Calculated properties

When SnEu3N in Pm-3m, cubic is calculated with r2SCAN meta-GGA, the shear modulus μ is 37.9 GPa and the E is 94 GPa.
We ran PET-OMAD-S (machine-learned potential) on Ba2PI in R-3m, rhombohedral and found that its bulk elastic modulus is 25 GPa.
We ran HSE06 hybrid DFT on Cs3TlV2O6F2 in P-3m1 and found that its calculated band gap is 4.75 eV.
We ran rev-vdW-DF2 on SeSO4Cl2 in P1, triclinic and found that its calculated smallest direct gap is 2.33 eV.
We ran r²SCAN+U on CoSrF4 in I41/a, tetragonal and found that its total magnetic moment per atom is 0.00 μB/atom.
We ran PET-OMat-S (machine-learned potential) on CuRuTi2 in P4mm, tetragonal and found that its minimum optical phonon frequency ω_min at the Γ point (imaginary modes negative) is 141.3 cm-1.
When MgPt in Fm-3m is calculated with r²SCAN+rVV10, the density is 10.12 g/cm3, the crystal binding energy relative to isolated atoms is 4.20 eV per atom and the D(E_F) is 0.207 per eV per atom.
We ran HSE06 hybrid DFT on SnThTl2Te4 in P2/c, monoclinic and found that its calculated smallest direct gap is 1.68 eV.
When MnYLa2O6 in P21/c, monoclinic is calculated with r²SCAN+rVV10 (remark: the magnetic order is undecided), the total magnetic moment per atom is 0.40 μB/atom.
We ran r²SCAN+D4 on TaTeSe in P3m1, trigonal and found that its density is 8.59 g/cm3, its ΔE vs. competing phases is 49 meV/atom and its D(E_F) is 0.65 per eV per atom.
When Al2Mg7O10 in C2/m, monoclinic is calculated with r²SCANh, the calculated smallest direct gap is 5.75 eV and the density is 3.65 g/cm3.
We ran r²SCAN+rVV10 on GaBr3Cl6 in R-3, rhombohedral and found that its density is 3.27 g/cm3 and its ΔE vs. competing phases is 46 meV/atom.
When hcp Y in P63/mmc is calculated with GGA-PBEsol (remark: doubtful), the mean coefficient of linear thermal expansion at T = 300 K is 7.141 ppm/K. When it is measured, the linear thermal expansion coefficient is 10.6 10⁻⁶/K (polycrystal, 295 K, CRC Handbook value).
When fluorite cerium dioxide (biaxially strained by -2% in the (001) plane) is calculated with GGA-PBEsol, the calculated band gap is 2.01 eV. Measurements on unstrained CeO2 (Fm-3m) find a band gap of 3.2 eV (bulk).
When a two-dimensional (2D) nanosheet of yttrium monochloride (180°-twisted bilayer, Cl-on-Y stacking) is calculated with PBE+D3(BJ), the bilayer binding energy is 0.230 J m-2.
When anti-CdCl2-type Cs2O in R-3m (at 3 GPa) is calculated with DFT-LDA, the average electron effective mass is 0.32 m₀.
We ran HSE06 hybrid DFT on Pb2SrF6 in P-62m, hexagonal and found that its calculated smallest direct gap is 4.59 eV, its density is 7.39 g/cm3 and its ΔE vs. competing phases is 38 meV/atom.
When Mg3V2O5 in P2 is calculated with r²SCAN+U, the largest local moment is 2.19 Bohr magnetons, the μ_0M_s is 0.00 T and the energy change from FM to the most stable non-FM ordering is -217 meV per magnetic atom.
We ran GGA-PBE on Fe2NiP in I-4 and found that its density is 7.42 g/cm3, its ΔE vs. competing phases is 44 meV/atom, its crystal binding energy relative to isolated atoms is 4.86 eV per atom and its D(E_F) is 0.75 per eV per atom.
When MnCaLi3N3 in R-3, rhombohedral (double counting: following, kelvin: 600) is calculated with PBEsol+DMFT at 600 K, paramagnetic, the charge gap of the paramagnetic DMFT solution is 0.6 eV, the largest screened local moment along one axis from paramagnetic DMFT is 1.9 Bohr magnetons and the largest DMFT instantaneous local moment m_inst along the spin quantisation axis is 2.44 Bohr magnetons. When MnCaLi3N3 (R-3) is measured, the band gap is 1.19 eV (powder, diffuse reflectance).
When GeSi3C in R3m, rhombohedral (biaxially strained by +3.6% in the (0001) plane) is calculated with MACE-MPA-0 (machine-learned potential), the atomic volume is 17.6 Å³/atom.
When a two-dimensional (2D) nanosheet of antimony sulfide in R-3m, rhombohedral (1-layer) is calculated with r²SCAN+D3(BJ), the cleavage energy E_cl is 0.31 J m-2.
When neodymium oxytungstate in P212121, orthorhombic is calculated with r2SCAN meta-GGA (remark: without LO-TO splitting), the maximum zone-center phonon frequency (no LO-TO splitting) is 830 cm-1.
We ran r2SCAN meta-GGA on Bi2Ag3NaO6 in P-6c2, hexagonal and found that its density is 7.14 g/cm3, its ΔE vs. competing phases is -6 meV/atom and its crystal binding energy relative to isolated atoms is 3.48 eV per atom.